DFT results

According to r2SCAN meta-GGA, triclinic AgCdF6 (silver cadmium fluoride) (No. 2) has a me* (16° from c*) of 3.1 m₀, an electron effective mass at 13° from the b axis of 4.4 m₀ and an effective electron mass at 8° to the a* axis of 30 m₀.
At the HSE06 hybrid DFT level, Sc3Bi2S (Immm) shows a density of electronic states g(E) within roughly 0.2 eV on either side of the Fermi level of 0.320 states/eV per atom.
At the r2SCAN+rVV10 level, the (0001) face of rhombohedral ordered In0.5Al0.5O (No. 166) shows a vacuum work function of 3.9 eV.
According to r2SCAN meta-GGA, Ba2CuZn (Amm2) has a 400–700 nm absorption cross section per volume of a sphere in water in the small-particle limit of 39 μm²/μm³ and a 700–1350 nm absorption cross section per volume of a sphere in water in the small-particle limit of 6.1 μm²/μm³.
At the PET-OMat-S (machine-learned potential) level, a substitutional Ga impurity at the Ni site (next to 4 Ni, 4 Pd and 4 Pt) in orthorhombic intermetallic FePtPd2Ni4 (No. 47) (1 in 16) shows an energy of substitution of -1.2 eV.
At the r2SCAN+rVV10 level, triclinic CoRuWTe6 (cobalt ruthenium tungsten telluride) (No. 2) (remark: the magnetic order is undecided) shows a magnetic moment of 0.1 μ_B/atom.
According to a symmetry test for piezoelectricity, orthorhombic YMoO3 (yttrium molybdenum oxide) (No. 62) has a maximum thickness-extensional electromechanical coupling k_t² of 0.0 %, a maximum longitudinal piezoelectric strain coefficient of 0.0 pC/N, an absolute value of the piezoelectric charge constant d33 along the c axis of 0.0 pC/N, a maximum longitudinal piezoelectric stress coefficient of 0.00 C/m², a largest thin-film transverse piezoelectric coefficient e31,f of 0.00 C/m² and a g33,max of 0.0 mV m/N.
According to DFT (PBEsol), hexagonal Ti6BSb2 (No. 189) has a mean atomic volume of 16 Å3/atom.
According to r2SCAN meta-GGA, rhombohedral Ba2SrB2O6 (No. 166) has a convex hull distance ΔE_hull of 7 meV/atom, a cohesion energy of 6.25 eV per atom and a density of 4.83 g/cm³.
According to r2SCAN meta-GGA, rhombohedral intermetallic Na6InSn2 (No. 166) has a real part of the relative permittivity at 633 nm of 1.9 and an ε2 at 633 nm of 12.
According to r2SCAN meta-GGA, monoclinic CaV2O6 (calcium vanadium oxide) (No. 12) has a mean atomic volume of 13 Å3/atom.
At the M05-2X level, a substitutional In impurity at the Pb site (next to 6 Se) in monoclinic ordered PbS0.4Se0.6 (No. 12) (1 in 15) shows a theoretical widest DOS gap near the Fermi level EF of 1.286 eV and a theoretical E_gap (HOMO-LUMO) of 0.000 eV.
According to r2SCAN+rVV10, the cadmium sulfide (100) [F-43m]/Ba2OTe(001) [P4/nmm] interface has an ideal work of separation (W_sep) of 0.709 J/m^2, a shortest distance across the interface of 2.77 Å and an interface dipole Δ of 1.17 eV.
According to HSE06+BSE, BaLaAlO4 (I4mm) (on the lattice of BaLaFeO4) (remark: doubtful) has an exciton binding energy (lowest direct state) of 0.410 eV, a lowest optically allowed excitonic transition energy of 4.165 eV and a n(589 nm) with excitonic effects of 2.096.
At the PET-MAD-S 1.6 (machine-learned potential) level, rhombohedral K2RbYI6 (potassium rubidium yttrium iodide) (No. 146) shows a K0 of 11 GPa.
At the r2SCAN with spin–orbit coupling level, electrons in La5YN6 (C2/m) (remark: The undoped crystal's own electrons and holes change the coefficient by 10 μV/K or more up to 10¹⁸ per cm³ at 300 K, up to 10¹⁹ at 600 K and up to 10²⁰ at 900 K, and the second set's often at heavier doping and lower temperature too. Those values hang on the gap, and on giving electrons and holes the same relaxation time. r2SCAN usually makes a gap too narrow. HSE06 gives these bands a gap of 0.74 eV) shows an absolute Seebeck coefficient S(T = 300 K) at doping level N = 1e+18 cm⁻³ of -423 μV K⁻¹, an absolute Seebeck coefficient S(T = 300 K) at doping level N = 1e+19 cm⁻³ of -251 μV K⁻¹, an absolute Seebeck coefficient S(T = 300 K) at doping level N = 1e+20 cm⁻³ of -94 μV K⁻¹ and an absolute Seebeck coefficient S(T = 300 K) at doping level N = 1e+21 cm⁻³ of -24 μV K⁻¹.
According to HSE06 hybrid DFT, tetragonal Tl2MgO4 (thallium magnesium oxide) (No. 91) has a theoretical lowest direct bandgap of 1.10 eV.
According to r2SCAN meta-GGA, SrErAgSi3 (Fmmm) has a ΔEf of -0.5 eV per atom.
Experimentally, NiZr2 (I4/mcm) has a longitudinal speed of sound of 4.3 km/s (tetragonal CuAl2-type, 300 K, ultrasonic sound velocity), a transverse speed of sound of 1.801 km/s (tetragonal CuAl2-type, 300 K, ultrasonic sound velocity) and a Debye temperature of 216 K (CuAl2 type). At the DFT-LDA level, C16 NiZr2 (No. 140) shows a longitudinal sound velocity of 4.73 km/s, a transverse sound speed cT of 1.84 km/s and a Debye temperature of 237 K.
According to r2SCAN+rVV10, cubic As4S3 (No. 198) has a shear elastic modulus of 6 GPa and a tensile modulus of 16 GPa.
At the r2SCAN+rVV10 level, the zirconium(0001) [P63/mmc]/manganese arsenide (10-11) [P63/mmc] interface shows an ideal work of separation (W_sep) of 3.30 J/m^2, a shortest distance across the interface of 2.58 Å and a Φ(Zr) − Φ(MnAs) of -0.51 eV.
According to HSE06 hybrid DFT, monoclinic CsAgPb2F8 (cesium silver lead fluoride) (No. 10) has a maximum absolute local magnetic moment on Ag (atomic-sphere integration) of 0.54 Bohr magnetons and a maximum absolute local magnetic moment on F (atomic-sphere integration) of 0.12 Bohr magnetons.
According to r2SCAN with HSE06 band edges, a substitutional F impurity at the O site in orthorhombic LaTa3O9 (lanthanum tantalum oxide) (No. 62) (site 4c at 0.44 0.25 0.52) (remark: further charges may be stable) has a no. of unpaired e⁻ (charge +1) of 0.00 and a no. of unpaired e⁻ (charge 0) of 1.
At the r2SCAN meta-GGA level, an AuPb2 contact to Ga2AsSb(001) shows an energy per unit interface area of 0.55 J/m^2.